Calculated properties

| Formula | Space group | Case | Functional | Remark | Result | experiment |
|---|---|---|---|---|---|---|
| Ag2MgP2S6 | C2/c, #15 | - | r²SCAN+rVV10 | - | calculated least direct gap 3.05 eV | - |
| HfMn2Si2 | I4/mmm, #139 | - | r2SCAN meta-GGA | - | bulk modulus 164 GPa | - |
| MnPS3 | R-3, #148 | - | r²SCAN+rVV10 | - | elastic constant (C15) 2.7 GPa | - |
| C4H6N2OS | P212121 | - | r²SCAN+rVV10 | - | mean Bader basin volume (C) 10.0 Å³; mean Bader basin volume (H) 5.3 Å³; mean Bader basin volume (O) 18.5 Å³; mean Bader basin volume (N) 14.8 Å³; mean Bader basin volume (S) 16.0 Å³ | - |
| junction between PbSnO3 and KNb0.25Ta0.75O3 on NdScO3(001) | - | - | a dielectric-dependent hybrid + SOC | - | hole barrier from the first layer into the second 0.559 eV; calculated first layer's gap 3.064 eV; calculated second layer's gap 3.395 eV | - |
| BiB2O4F | P32 | O on F's site | r²SCAN with HSE06 band edges | - | zero phonon line (electron capture at charge 0) 4.29 eV; relaxation energy (electron capture at charge 0) 1.61 eV; mean phonon energy (electron capture at charge 0) 73 meV; emission peak if radiative (electron capture at charge 0) 2.68 eV; emission width at 300 K (electron capture at charge 0) 0.86 eV | - |
| AlMo3N5 | Cmcm, #63 | - | r2SCAN meta-GGA | the magnetic order is undecided | net magnetic moment 0.00 μB/atom | - |
| Ca6CrN5 | P63/mcm, #193 | - | r2SCAN meta-GGA | - | elastic constant (C11) 132 GPa; elastic constant (C12) 79.7 GPa; elastic constant (C13) 38.7 GPa; elastic constant (C33) 163 GPa; elastic constant (C44) 29.1 GPa | - |
| Ba2V3F10 | C2/m, #12 | - | r²SCAN+U shifted to the HSE06 gap | - | refractive index at long wavelengths 1.58; electronic permittivity 2.51; refractive index at 589 nm 1.60; birefringence at long wavelengths 0.011; birefringence at 589 nm 0.012; Abbe number 59 | - |
| Cs2Gd7SiCl18 | R-3, #148 | - | r²SCAN+rVV10 | - | mean Bader charge (Cs) 0.90 e; mean Bader charge (Gd) 1.94 e; mean Bader charge (Si) -1.94 e; mean Bader charge (Cl) -0.75 e | - |
| In2Hf3S6 | C2/m, #12 | - | r2SCAN meta-GGA | - | reflectance (450 nm) 34 %; reflectance (550 nm) 24 %; reflectance (633 nm) 24 %; reflectance (650 nm) 25 % | - |
| Rb2Pu2TiSe6 | C2/m | - | HSE06 hybrid DFT | - | calculated least direct gap 1.25 eV | - |
| Ca3Pd2Sn4 | C2/m, #12 | - | r2SCAN meta-GGA | - | colour CIELAB (L*) 74; colour CIELAB (a*) 1; colour CIELAB (b*) -4; colour CIELAB (C*) 4 | - |
| tetragonal Na3PS4 | - | - | HSEsol | - | calculated band gap 3.31 eV | band gap = 4.05 eV (powder, UV-vis diffuse reflectance) |
| Al2BP3 | P3m1, #156 | - | DFT (PBEsol) | - | lowest optical phonon at the zone centre (negative if imaginary) 87.83 cm⁻¹; mean lattice thermal conductivity at 300 K 29.72 W/(m K); lattice thermal conductivity across the c axis at 300 K 30.11 W/(m K); lattice thermal conductivity along the c axis at 300 K 28.94 W/(m K); mean lattice thermal conductivity at 300 K with a single isotope of each element 29.85 W/(m K) | - |
| Li4CrMoO6 | C2 | - | r²SCAN+U | - | electron density of states mass 9.4 m_e; effective density of conduction states at 300 K 7.2e+20 per cm³; distance to the next conduction band of its spin 0.07 eV; hole mass 18 m_e; hole density of states mass 21 m_e; effective density of valence states at 300 K 2.5e+21 per cm³ | - |
| La5O2NS4 | C2/m, #12 | - | r2SCAN meta-GGA | - | bulk modulus 82 GPa | - |
| C12H14Cl2N2Sn | P21/c | - | r²SCAN+rVV10 | - | energy above hull 188 meV/atom; cohesive energy 4.69 eV/atom; density 1.87 g/cm³; formation energy with spin-orbit coupling -0.147 eV/atom | - |
| Y3Mg3CuAg2 | P-62m, #189 | - | r2SCAN meta-GGA | metallic, and in good metals electrons carry most of the heat | bulk over shear modulus 2.82; longitudinal sound speed 4.28 km/s; transverse sound speed 2.10 km/s; mean sound speed 2.36 km/s; Debye temperature 248 K; minimum lattice thermal conductivity 0.59 W/(m K) | - |
| YSc3O | P21/c, #14 | - | r2SCAN meta-GGA | - | elastic constant (C11) 117 GPa; elastic constant (C12) 36.5 GPa; elastic constant (C13) 44.0 GPa; elastic constant (C22) 133 GPa; elastic constant (C23) 38.1 GPa; elastic constant (C33) 125 GPa | - |
| BaZrWO6 | P312 | - | r²SCAN+rVV10 | - | hole mass (harmonic mean over directions) 1.133 m_e | - |
| Sn2Ge9Si | Cm, #8 | - | DFT-LDA | - | calculated gap between filled and empty levels 0.000 eV | - |
| bismuthinite (Bi2S3) | Pnma, #62 | - | r²SCAN+rVV10 and r²SCAN | - | electron Frohlich coupling 1.28; electron polaron binding 36 meV; mean longitudinal polar phonon 27 meV | - |
| GaN(000-1) with a Cu2As overlayer | - | - | r²SCAN with HSE06 band edges | this method failed its lab check | electron barrier 2.19 eV; hole barrier 0.96 eV | - |
| Tm2YIn3Te6 | C2/m, #12 | - | r²SCAN+rVV10 | - | formation energy -1.12 eV/atom | - |
| HfTiPd4Zn2 | P4/mmm, #123 | - | r2SCAN meta-GGA | - | electrons per atom (filled shells, Zn 3d) 10; band centre from the Fermi level (filled shells, Zn 3d) -7.35 eV | - |
| TaSi3C2Ge2 | P-4m2, #115 | - | PET-MAD-S 1.6 (machine-learned potential) | - | elastic constant C44 16.95 GPa; Poisson's ratio (Hill average) 0.364 | - |
| LiMnHfS4 | Imma, #74 | - | r2SCAN meta-GGA | - | formation energy -1.43 eV/atom | - |
| Sr2GeO4 | P21/c, #14 | - | r2SCAN meta-GGA | - | band gap's slope at 300 K -1.62 meV/K; band gap's zero point shift -824 meV; band gap's shift at 300 K -1133 meV; band gap's change from 0 to 300 K -309 meV; mean electronic permittivity 3.20 | - |
| Be3ZnSeTe3 | Pm | - | HSE03 | - | calculated smallest direct gap 2.117 eV; hole mass (harmonic mean over directions) 0.296 m_e | - |
| Sc6C2NS3 | C2/m, #12 | - | r2SCAN meta-GGA | - | field gradient Vzz (C) 0.19 ×10²¹ V/m²; field gradient's asymmetry (C) 0.00; field gradient Vzz (N) 0.15 ×10²¹ V/m²; field gradient's asymmetry (N) 0.23; quadrupole coupling size (N) 0.073 MHz; highest NQR line (N) 0.059 MHz | - |
| MnRhIrPt | Pmmm, #47 | - | r2SCAN meta-GGA | - | mean Bader charge (Mn) 1.04 e; mean Bader charge (Rh) -0.10 e; mean Bader charge (Ir) -0.40 e; mean Bader charge (Pt) -0.54 e | - |